formula; symmetry; system; functional; remark; atomic volume [Å3/atom]; experimental value
Ge3Si6C; #8; -; hybrid DFT (HSE06); -; 19; -
In3Al2P2Sb3; #160; -; PET-OMat-S (machine-learned potential); -; 30; -
Sc5Si0.75Ga2.25; #193; configurationally random alloy; DFT (r2SCAN); -; 21; -
Sr2CoRuO6; #12; -; r²SCAN+U; -; 12; -
SrLa3Cr4O12; #8; -; DFT (r2SCAN); -; 12; -
MoTi3CN; #38; -; PET-MAD-S 1.6 (machine-learned potential); -; 13; -
Nb12PtSn3; #47; -; DFT (r2SCAN); -; 18; -
TaWS4; #38; -; r²SCAN+rVV10; -; 19; -
Rb2PdF3Br; #38; -; DFT (PBEsol); -; 22; -
Hf2Nb2N3; #44; -; DFT (r2SCAN); -; 13; -
Nb3C2As; #194; -; DFT (r2SCAN); -; 13; -
Ta7W; #65; -1% uniaxial strain parallel to [100]; EAM (force field); -; 18; -
Hf6PdSn; #143; -; hybrid DFT (HSE06); -; 21; -
Nb2Ge; #59; -; DFT (r2SCAN); -; 17; -
Fr6H2BrCl3; Cm; +3% biaxial strain in the (100) plane; DFT (r2SCAN); -; 44; -
LaOs4Sb12; Im-3; -; revPBE; -; 25; -
Fr3K2AgSbP; #160; -; DFT (r2SCAN); -; 40; -
LiO2 (lithium superoxide); #113; -; DFT (r2SCAN); -; 8; LiO2 (Fm-3m): volume 8.59 Å³/atom (diffraction)
CuCNS; #186; -1% (10-10) biaxial strain; DFT (r2SCAN); -; 17; unstrained CuCNS (Pbca): volume 16.53 Å³/atom (diffraction)
SiGe3N4; #6; -; r²SCAN+D3(BJ); -; 14; -
NiPtIr12; #2; -; DFT (PBEsol); -; 14; -
SrSn2Se4; #63; -; r²SCAN+rVV10; -; 27; SrSn2Se4 (Fdd2): volume 28.99 Å³/atom (293 K, diffraction)
La2Mn2O5; #55; -; DFT (r2SCAN); -; 13; -
MgCN2; R-3m; -; r²SCAN+rVV10; -; 11; -
luzonite Cu3AsS4; -; -; DFT (r2SCAN); -; 18; Cu3AsS4 (Pmn21): volume 18.46 Å³/atom (diffraction)
TiCr5Ga2; #115; +1.5% uniaxial strain parallel to [100]; DFT (r2SCAN); -; 12; -
Gd2FeSbO7; #74; -; r²SCAN+U; -; 12; -
Yb2Pd3Ga9; #15; -; DFT (r2SCAN); -; 17; volume 17.00 Å³/atom (298 K, diffraction)
BaSnF6 (barium hexafluorostannate); #225; -0.8% (111) biaxial strain; DFT (PBEsol); -; 23; -
NiSnP; #14; -; DFT (r2SCAN); -; 17; -
Cd3Zn8; #12; -; DFT (r2SCAN); doubtful: it relaxed to a cell whose proportions differ from the given one's by over 8%; 17; -
Ag4IBr2Cl; #121; -; r²SCAN+rVV10; -; 30; -